Computed values

crystal & space group & expt. & method & result \\
\hline
Th$_2$CoAu & P2$_1$/m & - & r2SCAN & energy above hull 0.0 meV/atom; cohesive energy 5.44 eV/atom; states at Fermi level 0.70 per eV per atom; unenhanced Sommerfeld coefficient 6.60 mJ/(mol K²); density 12.58 g/cm³; formation energy with spin-orbit coupling -0.468 eV/atom \\
ordered W$_{0.1875}$Mo$_{0.8125}$ & Amm2 & - & r2SCAN & energy above hull 3 meV/atom; cohesive energy 6.07 eV/atom; states at Fermi level 0.48 per eV per atom; unenhanced Sommerfeld coefficient 1.14 mJ/(mol K²); density 11.9 g/cm³; formation energy with spin-orbit coupling 0.004 eV/atom \\
Sc₂ZrInO & P4/mmm, #123 & - & r2SCAN & energy above hull 78 meV/atom; cohesive energy 5.29 eV/atom; states at Fermi level 0.65 per eV per atom; unenhanced Sommerfeld coefficient 7.65 mJ/(mol K²); density 5.85 g/cm³ \\
Pt$_3$AgGa$_2$ & P4/mmm & - & r2SCAN & energy above hull 73 meV/atom; cohesive energy 4.72 eV/atom; states at Fermi level 0.32 per eV per atom; unenhanced Sommerfeld coefficient 4.62 mJ/(mol K²); density 15.15 g/cm³; formation energy with spin-orbit coupling -0.420 eV/atom \\
HfPd$_6$Bi & P4/mmm & - & r2SCAN & energy above hull 12 meV/atom; cohesive energy 4.71 eV/atom; states at Fermi level 0.37 per eV per atom; unenhanced Sommerfeld coefficient 6.88 mJ/(mol K²); density 12.89 g/cm³; formation energy with spin-orbit coupling -0.532 eV/atom \\
Ca$_2$InN & Cmcm & Sommerfeld coefficient 4.24 mJ/(mol K²) (below 1.2 K, from the heat capacity, on a polycrystal); Ca2InN (orthorhombic): density 3.915 g/cm³ (single crystal, 160 K, X-ray density from lattice parameters) & r2SCAN & energy above hull 0.0 meV/atom; cohesive energy 3.68 eV/atom; states at Fermi level 0.28 per eV per atom; unenhanced Sommerfeld coefficient 2.64 mJ/(mol K²); density 3.95 g/cm³ \\
NaPb2OsO6 & P21/c & - & r2SCAN & energy above hull 0.0 meV/atom; cohesive energy 4.53 eV/atom; states at Fermi level 0.28 per eV per atom; unenhanced Sommerfeld coefficient 6.7 mJ/(mol K²); density 8.81 g/cm³; formation energy with spin-orbit coupling -1.277 eV/atom \\
HfFe$_4$Pt & F$\bar{4}$3m & - & r2SCAN & energy above hull 107 meV/atom; cohesive energy 5.42 eV/atom; states at Fermi level 0.93 per eV per atom; unenhanced Sommerfeld coefficient 13.08 mJ/(mol K²); density 12.13 g/cm³; formation energy with spin-orbit coupling -0.300 eV/atom \\
La3AgAl & C2/m & - & r2SCAN & energy above hull 36 meV/atom; cohesive energy 3.92 eV/atom; states at Fermi level 0.88 per eV per atom; unenhanced Sommerfeld coefficient 10.35 mJ/(mol K²); density 6.25 g/cm³ \\
Tl$_3$AsPo$_3$ & R3m & - & r2SCAN+rVV10 & energy above hull 64 meV/atom; cohesive energy 2.61 eV/atom; states at Fermi level 0.04 per eV per atom; unenhanced Sommerfeld coefficient 0.63 mJ/(mol K²); density 8.94 g/cm³; formation energy with spin-orbit coupling -0.060 eV/atom \\
Y$_6$CuAu$_5$ & Cmmm & - & r2SCAN & energy above hull 37 meV/atom; cohesive energy 4.61 eV/atom; states at Fermi level 0.57 per eV per atom; unenhanced Sommerfeld coefficient 16.2 mJ/(mol K²); density 9.64 g/cm³; formation energy with spin-orbit coupling -0.828 eV/atom \\
Y2Hf4Al3C3 & C2/c & - & r2SCAN & energy above hull 52 meV/atom; cohesive energy 6.36 eV/atom; states at Fermi level 0.32 per eV per atom; unenhanced Sommerfeld coefficient 9.1 mJ/(mol K²); density 7.93 g/cm³; formation energy with spin-orbit coupling -0.753 eV/atom \\
TiPd$_6$Cu$_2$ & C2/m & - & r2SCAN & energy above hull 38 meV/atom; cohesive energy 4.45 eV/atom; states at Fermi level 0.37 per eV per atom; unenhanced Sommerfeld coefficient 7.83 mJ/(mol K²); density 10.57 g/cm³ \\
Mg$_2$Pt & I4/mcm & formation enthalpy -195.6 kJ/mol, or -0.6758 eV/atom (powder, 298 K, solution calorimetry in tin) & r2SCAN & energy above hull 0.0 meV/atom; cohesive energy 3.77 eV/atom; states at Fermi level 0.23 per eV per atom; unenhanced Sommerfeld coefficient 1.65 mJ/(mol K²); density 7.21 g/cm³; formation energy with spin-orbit coupling -0.718 eV/atom \\
Sr2ZrPt7Ge3 & I-4m2 & - & r2SCAN & energy above hull 3 meV/atom; cohesive energy 5.61 eV/atom; states at Fermi level 0.37 per eV per atom; unenhanced Sommerfeld coefficient 11.3 mJ/(mol K²); density 12.37 g/cm³; formation energy with spin-orbit coupling -0.911 eV/atom \\
NiInNbS$_3$ & Cmcm & - & r2SCAN & energy above hull 105 meV/atom; cohesive energy 4.54 eV/atom; states at Fermi level 0.18 per eV per atom; unenhanced Sommerfeld coefficient 2.64 mJ/(mol K²); density 5.39 g/cm³ \\